r2SCAN+rVV10 gives the zirconium tin sulfide ZrSnS4 in Pmn21, orthorhombic a distance to the convex hull of 68 meV per atom, a cohesive energy of the solid of 4.72 eV atom⁻¹, a mass density of 4.02 g/cm3 and a ΔEf with SOC of -1.088 eV atom⁻¹.

r2SCAN+U gives Al2CoO8Te in Cmmm, orthorhombic an effective mass of electrons along the crystallographic a axis of 1.5 m0, an electron effective mass along [010] of 3.3 m0 and an electron effective mass me* along the c direction of 14 m0.

r2SCAN with HSE06 band edges gives vanadium at the copper position in AgCu2PS4 in Pmn21, orthorhombic a ZPL (h⁺ capture at q = 0) of 1.48 eV, a lattice relaxation energy for hole capture by the 0 charge state of 0.75 eV, a ⟨ħω⟩ (h⁺ capture, initial q = 0) of 17 meV, a lower bound to the Huang-Rhys S factor for hole capture at a centre in charge state 0 of 43.7, a classical NMP hole-capture barrier (initial charge state 0) of 0.17 eV and a PL peak position for radiative hole capture by the 0 charge state of 0.72 eV.

r²SCAN predicts that KSmF4 in Pnma (at 300 K) has a median group velocity vg of the heat carriers in the most thermally resistive direction of 1.8 km s⁻¹ and a median lifetime of heat-carrying phonons along the direction of lowest thermal conductivity of 12 ps.

r2SCAN+rVV10 gives C12H6F4 in P-1 a shortest C–H bond length of 1.09 Å, a shortest C–C distance of 1.21 Å and a shortest C–F bond length of 1.33 Å.

r2SCAN+rVV10 gives Ca4SbTe3 in Pm-3m, cubic an interband part of Im ε(ω) at a photon energy of 0.5 eV of 21, an interband part of Im ε(ω) at a photon energy of 0.75 eV of 6.4, an interband part of Im ε(ω) at a photon energy of 1 eV of 1.6, an interband part of Im ε(ω) at a photon energy of 1.25 eV of 0.58, an interband part of Im ε(ω) at a photon energy of 1.5 eV of 1.5 and an interband part of Im ε(ω) at a photon energy of 2 eV of 0.72.

LDA (VWN) gives the vanadium titanium silicide VTiSi in I4/mmm, tetragonal a calculated bandgap of 0.00 eV.

r²SCAN gives the iron silicide Fe15Si in Pm-3m, cubic an unscreened Drude plasma frequency ħω_p of 4.56 eV, a lowest-energy plasmon of 17.32 eV, a −Re(ε)/Im(ε) at a wavelength of 633 nm of 0.11, an absorptance averaged over the solar spectrum in the opaque limit of 38 %, a T_vis of a 10 nm film of 25 % and a mean imaginary part of the interband dielectric function from 800 to 2500 nm of 41.

GGA-PBEsol gives LuO4P in P4/nbm, tetragonal a volume of 10.3 Å³ per atom. Experiment gives LuO4P (I41/amd) a volume of 11.45 Å³/atom (diffraction).

r2SCAN+rVV10 gives the chromium tantalum selenide CrTaSe5 in P21/m, monoclinic a magnitude of the Ta quadrupole coupling constant of 373 MHz and a highest-frequency Ta NQR line of 79.6 MHz.

r²SCAN predicts that the tantalum nitride Ta3N4 in I-4m2, tetragonal has a total magnetic moment per atom of 0.00 μB/atom.

r²SCAN predicts that V5Si3 in I4/mcm has a mass density of 5.41 g/cm3, a signed distance to the hull of all other phases (positive above) of 35 meV per atom, a cohesive energy of the solid of 5.26 eV atom⁻¹ and a DOS(EF) of 0.51 per eV per atom. Experimentally, it has a density of 5.27 g/cm³ (specific gravity).

r2SCAN+U gives LaNiPoO6 in C2 a mean Bader charge on lanthanum atoms of 2.30 e, a mean Bader charge on nickel atoms of 1.49 e, a mean Bader charge on polonium atoms of 2.99 e and a mean Bader charge on oxygen atoms of -1.13 e.

r²SCAN gives the indium telluride In4Te3 in Pnnm, orthorhombic a volume of 33.2 Å³ per atom. Experiment gives it a volume of 31.62 Å³/atom (diffraction).

r²SCAN gives intermetallic Hf2Mn3Ni in R-3m, rhombohedral a mean Mn spin magnetic moment including the spin polarization it induces of 2.58 μB.

r²SCAN predicts that Zn3GaRhO6 in R3m has a volume of 11.2 Å³ per atom.